{"formula": "zinc polonide (ZnPo)", "sg": "F-43m", "xc": "HSE06+D3", "calculated bandgap energy [eV]": 0.62}
{"formula": "CdI2Cl3", "sg": "P-1", "xc": "r2SCAN+rVV10", "calculated bandgap energy [eV]": 1.03}
{"formula": "NaUO2(AsO4)", "sg": "P-1", "xc": "HSE06", "calculated bandgap energy [eV]": 4.38}
{"formula": "Na2RuBr6", "sg": "P21/c", "xc": "HSE06", "calculated bandgap energy [eV]": 1.67}
{"formula": "NaCaSb", "sg": "F-43m", "xc": "r2SCAN+D3(BJ)", "calculated bandgap energy [eV]": 1.93}
{"formula": "2H-gold", "case": "-0.5% uniaxial strain along [11-20]", "xc": "HSE12s", "calculated bandgap energy [eV]": 0.00, "expt.": "unstrained Au (phase not stated): band gap = 0 eV (a metal, no gap)"}
{"formula": "Fe4Ti2O9", "sg": "P1", "xc": "HSE06", "calculated bandgap energy [eV]": 1.10}
{"formula": "RaBe2AsP", "sg": "Cmcm", "xc": "DD-r2SCANH", "calculated bandgap energy [eV]": 1.13}
{"formula": "cubic GeTe", "sg": "Fm-3m", "xc": "HSE06", "calculated bandgap energy [eV]": 0.42, "expt.": "GeTe (distorted rock salt, R3m): band gap = 0.6 eV"}
{"formula": "NiMo2O7", "sg": "P-1", "xc": "r2SCAN+U+rVV10", "calculated bandgap energy [eV]": 2.73}
{"formula": "Cs2KBi2Br9", "sg": "P-3m1", "xc": "HSE06", "calculated bandgap energy [eV]": 3.11}
{"formula": "W3N", "sg": "P6322", "xc": "r2SCAN", "calculated bandgap energy [eV]": 0.00}
{"formula": "indium phosphate (InPO4)", "sg": "Cmmm", "case": "+3.6% shear strain between [010] and [100]", "xc": "LDA", "calculated bandgap energy [eV]": 1.29, "expt.": "unstrained InPO4 (Cmcm): band gap = 3.8 eV"}
{"formula": "V2Mo7", "sg": "P-3m1", "xc": "r2SCAN", "calculated bandgap energy [eV]": 0.00}
{"formula": "Ba8V15TcO40(SeO3)8", "sg": "Pm", "xc": "HSE06", "calculated bandgap energy [eV]": 1.71}
{"formula": "BaMgPH", "sg": "P3m1", "xc": "DD-RSH-CAM", "calculated bandgap energy [eV]": 2.69}
{"formula": "TlKIn2O2", "sg": "Cm", "case": "at 4 GPa", "xc": "HSE06", "calculated bandgap energy [eV]": 0.00}
{"formula": "LiCa2C3H", "sg": "P4/mbm", "xc": "HSE06", "calculated bandgap energy [eV]": 2.00}
{"formula": "NaCuPaS3", "sg": "Cmcm", "xc": "HSE06", "calculated bandgap energy [eV]": 2.02}
{"formula": "Nb2V2CN3", "sg": "Cmmm", "xc": "vdW-DF3-opt1", "calculated bandgap energy [eV]": 0.00}
{"formula": "KCuMnS2", "sg": "Cmme", "xc": "HSE06", "calculated bandgap energy [eV]": 3.00}
{"formula": "Cd2SeTe", "sg": "R3m", "case": "+2% uniaxial strain along [0001]", "xc": "HSE06", "calculated bandgap energy [eV]": 0.96}
{"formula": "Co2Ga2Ge", "sg": "P-3m1", "xc": "HSE06", "calculated bandgap energy [eV]": 0.00}
{"formula": "PtAuZn2", "sg": "Pmmm", "xc": "r2SCAN", "calculated bandgap energy [eV]": 0.00}